Simulation summary

At the DFT-r2SCAN level, RbNa2Cu3P2 [R-3m] shows a formation energy of -0.42 eV/atom.
At the DFT-r2SCAN level, hexagonal Y3Ni2In3 (10-10) [P-62m, No. 189] (YIn termination above In) shows a work function of 3.70 eV.
According to r2SCAN shifted to the HSE06 gap, rhombohedral NdCdPO [R-3m, No. 166] has a refractive index at long wavelengths of 2.79, an electronic permittivity of 7.78, a refractive index at 589 nm of 3.08, a birefringence at long wavelengths of 0.093, a birefringence at 589 nm of 0.114 and an onset of direct absorption at 1 per μm of 2.72 eV.
At the r2SCAN+rVV10 level, monoclinic C15H18Br3ClO3 [C2, No. 5] shows a formation energy of -0.16 eV/atom.
Measurements on Y3Ga5O12 (Ia-3d) find an optical gap of 5.5 eV (295 K, absorption onset). According to DFT-HSE06, yttrium gallium garnet (Y3Ga5O12) has a theoretical band gap of 5.36 eV.
At the r2SCAN+rVV10 level, tetragonal Sc2TiN3 [I4/mmm, No. 139] shows a shear modulus of 187 GPa and a Young's modulus of 446 GPa.
At the r2SCAN+rVV10 level, monoclinic K2AsSe3 (110) [C2/m, No. 12] shows a surface energy of 0.20 J/m2.
According to r2SCAN+rVV10, monoclinic C12H14AgF6N6Sb [C2/c, No. 15] has a hole mass (along a) of 3.8 m_e and a hole mass (along b) of 15 m_e.